MgSiO3 (P21/c, Z = 8, diffraction) | lab-measured | unit cell volume 416.6 Å³, or 10.41 Å³ per atom